Computed values

Compound; Symmetry; System; Theory; Result; experiment
lanthanum sesquiselenide; P3̄m1; -; DFT (PBE); calculated smallest direct gap 1.750 eV; La2Se3 (I-43d): band gap 2.3 eV
tetragonal palladium(II) oxide; -; at 5 GPa; DFT (PBEsol); volume 12 Å³ per atom; PdO (P42/mmc) at ambient pressure: volume 12.23 Å³/atom (diffraction)
niobium monocarbide; P6₃/mmc; on the lattice of NbN; DFT (PBEsol); "resistivity from phonons at 300 K (in the basal plane) 39.52 μΩ cm; resistivity from phonons at 300 K (along c) 25.45 μΩ cm; electron-phonon coupling constant λ 1.092; electrons' mean free path at 300 K 2.707 nm"; "unstrained NbC (Fm-3m): resistivity 51.02 μΩ cm (298 K), electron–phonon coupling constant 0.61; unstrained NbC (cubic, Fm-3m): resistivity 51.1 μΩ cm"
thallium antimony sulfide; P1̄; no spin; r²SCAN+rVV10; bulk modulus 24 GPa; -
Mo₃ReS₈; Pmm2; vanadium substituting for molybdenum (site 1 of 3), 1 in 6; DFT (PBEsol); density of states within about 0.4 eV of the Fermi level 0.239 states/eV per atom; -
Sn₃PbO₈; Immm; -; DFT (PBEsol); mean distance from Sn to its 6 nearest neighbours 2.078 Å; -
ScAlO3; I4/mcm; -; HSEsol; calculated smallest direct gap 4.449 eV; -
Lu₂Mg₅S₈; Immm; -; hybrid DFT (HSE06); calculated least direct gap 3.20 eV; -
CsIn₄SbAs; I4̄m2; no spin; DFT (r2SCAN); volume 36 Å³ per atom; -
RbCrCl₃; C2/m; -; r²SCAN+U+rVV10; "density 3.13 g/cm³; energy above competing phases -8 meV/atom"; -
Rb₂Sr₂W₃O₁₂; C2; -; DFT (r2SCAN); "density 4.15 g/cm³; energy above competing phases 94 meV/atom; cohesive energy 5.92 eV/atom"; -
orthorhombic potassium thioantimonate; -; Hᵢ; r²SCAN+rVV10, against HSE06's band edges; "defect's deepest level, from the nearer band edge 1.50 eV; defect's donor level, below the conduction-band bottom 1.50 eV; interstitial hydrogen's acceptor level above the valence-band top 1.94 eV"; -
B₈P₇N; P3m1; -; mBJ; mean electron mass 0.60 electron masses; -
rubidium hexafluoroantimonate; Fm3̄m; -; G0W0 from r²SCAN; "least direct gap by G0W0 from r2SCAN 11.45 eV; excess of the least direct gap over the band gap by G0W0 from r2SCAN 0.00 eV"; -
LiBa₂SbTe; P6̄m2; -; hybrid DFT (HSE06); calculated band gap 1.6 eV; -
BiInSe2Te; R3m; sheet, 3 layers; PBE+D3(BJ); cleavage energy 0.4 J/m²; -